First-principles data

Within hybrid DFT (HSE06), AgAlS2 in P3m1 (+1% biaxial strain in the (10-10) plane, other dimensions held) (remark: without LO-TO splitting) is found to have a highest optical phonon frequency at Γ of 440 cm⁻¹.

Within AM05, ordered Zn0.25Hg0.75Se in Amm2 (remark: without LO-TO splitting) is found to have a highest optical phonon frequency at Γ of 191 cm⁻¹.

Li5MnPt6 in Immm was studied in SevenNet-0 (machine-learned potential) (remark: not the ground state; without LO-TO splitting), where its highest optical phonon frequency at Γ equals 423 cm⁻¹.

strontium tungstate in P2/c was studied in PET-OMAD-S (machine-learned potential) (remark: without LO-TO splitting), where its highest optical phonon frequency at Γ equals 881 cm⁻¹. In experiments on SrWO4 (I41/a), the highest zone-centre phonon is 921 cm⁻¹ (room-temperature Raman scattering).

aluminum tantalate in P2/c was studied in DFT (r2SCAN) (remark: without LO-TO splitting), where its highest optical phonon frequency at Γ equals 865 cm⁻¹.

Within hybrid DFT (HSE06), Pt4CoAl5 in P4/mmm (remark: without LO-TO splitting) is found to have a highest optical phonon frequency at Γ of 375 cm⁻¹.

Rb2AuCuTe2 in C2/m was studied in PET-OMAD-S (machine-learned potential) (remark: without LO-TO splitting), where its highest optical phonon frequency at Γ equals 273 cm⁻¹.

Within DFT-PBEsol, SrPt3Sn2 in P6/mmm (remark: without LO-TO splitting) is found to have a highest optical phonon frequency at Γ of 203 cm⁻¹.